r2SCAN meta-GGA predicts that GdMgPt (P-62m) has a mean Bader basin volume (Gd) of 18.8 Å³, a mean Bader basin volume (Mg) of 7.2 Å³ and a mean Bader basin volume (Pt) of 38.8 Å³.

r2SCAN+rVV10 gives Dy2GeBr2 (P-3m1) (remark: 4f levels left out) an energy above hull of 0.0 meV/atom and a density of 6.50 g/cm³.

r2SCAN meta-GGA gives YRhAu2 (No. 139) a permittivity at 633 nm (ε1) of 0.51 and a permittivity at 633 nm (ε2) of 25.

r2SCAN+rVV10 predicts that RbAlP2S7 (No. 5) has a hole mass (at 8° from the normal to the bc plane) of 2.2 m_e, a hole mass (along b) of 2.9 m_e and a hole mass (at 8° from c) of 3.4 m_e.

r2SCAN meta-GGA predicts that Sc2ZrSn (P4/mmm) has a bulk modulus of 78 GPa.

HSE06 hybrid DFT predicts that a vacancy on the beryllium sublattice in MgBe2Te3 (No. 9) (site 4a at 0.5 0.24 0.99) (remark: further charges may be stable) has a transition level above valence band (-1/-2) of 0.94 eV and a transition level below conduction band (-1/-2) of 1.82 eV.

r2SCAN meta-GGA predicts that Ca2NiZn2 (No. 72) has an interband ε2 (0.5 eV) of 87, an interband ε2 (0.75 eV) of 68, an interband ε2 (1 eV) of 35, an interband ε2 (1.25 eV) of 23, an interband ε2 (1.5 eV) of 15 and an interband ε2 (2 eV) of 10.

r2SCAN meta-GGA gives CoPt12In3 (No. 123) a resistivity times mean free path along worst axis of 16.9 ×10⁻¹⁶ Ω m² and a spin polarisation of current of 11 %.

r2SCAN+U+rVV10 and HSE06 gives cobalt(II) fluorosulfate (No. 147) a highest polar longitudinal frequency of 1339 cm-1.

HSE06 hybrid DFT predicts that SrCaTi2O6 (No. 44) has a lattice constant a of 5.459 Å, a lattice constant b of 7.680 Å, a lattice constant c of 5.485 Å, a density of 4.612 g/cm³ and a mean distance to the nearest neighbour of 2.016 Å.

HSE06 with spin–orbit coupling gives the SiGe (Ge content 25%)/SiGe (Ge content 37.5%) heterojunction grown on Si0.75Ge0.25(001) an electron barrier from the first layer into the second of 0.081 eV, a hole barrier from the first layer into the second of -0.126 eV, a computed first layer's gap of 1.020 eV and a computed second layer's gap of 0.976 eV.

r2SCAN meta-GGA gives ScAlGe2 (No. 139) a reflectance (450 nm) of 62 %, a reflectance (550 nm) of 62 %, a reflectance (633 nm) of 60 % and a reflectance (650 nm) of 59 %.

PET-MAD-S 1.6 (machine-learned potential) gives BaAgGa3 (No. 119) a formation energy of -0.45 eV per atom.

r2SCAN meta-GGA predicts that Pt8Si (I4/mmm) has a field gradient's asymmetry (Si) of 0.00.

r2SCAN+rVV10 gives LaIr3Pt2 (No. 191) a formation energy of -0.55 eV per atom.

r2SCAN meta-GGA predicts that Ti10Si3Sb3 (P-62m) has a mean Bader basin volume (Ti) of 12.3 Å³, a mean Bader basin volume (Si) of 23.4 Å³ and a mean Bader basin volume (Sb) of 26.6 Å³.

r2SCAN meta-GGA predicts that the (331) surface of Ru2TiSi (Fm-3m) has a surface energy of 3.00 J/m².

HSE06 hybrid DFT predicts that the (001) surface of MgZnSi2P4 (I-4) (ending in half a plane of P over MgSi, from the bulk band edges) has a surface ionization energy of 6.18 eV.

WC gives a neutral vacancy on the cadmium sublattice (next to 4 S) in Cd6S5Se (No. 21) (24-atom cell) (remark: doubtful: the moment doesn't fit the electron count, so bands are partly filled on this k-mesh) a net spin moment of the cell of 1.465 μB and a largest spin moment on one atom of 0.192 μB.

r2SCAN meta-GGA gives LaInAl (No. 62) a site moments (La) of 0.17 μB.

HSE06 hybrid DFT predicts that neutral antisite lead on the iron sublattice in Ba3Fe2PbO9 (No. 164) (30-atom cell, from the pure elements) (remark: doubtful: it includes the strain energy of another functional's geometry) has a formation energy of 1.90 eV.

r2SCAN+rVV10 predicts that Cu3Au-type CrPt3 has a density of states within about 0.4 eV of the Fermi level of 1.078 states/eV per atom, a spin polarisation near the Fermi level of 50.88 % and a largest spin moment on one atom of 3.101 μB. Experimentally, CrPt3 (Pm-3m) has an ordered moment of 2.88 μB (for Cr, polarized neutron diffraction).

r2SCAN+rVV10 predicts that amorphous Zr0.83W0.17O2.17 (remark: a learned potential made the glass) has a density of 5.73 g/cm³.

r2SCAN+rVV10 predicts that R-3m As(0001) on Cmc21 Si2N2O(010) has a shortest distance across of 1.91 Å and an interface dipole of -1.11 eV.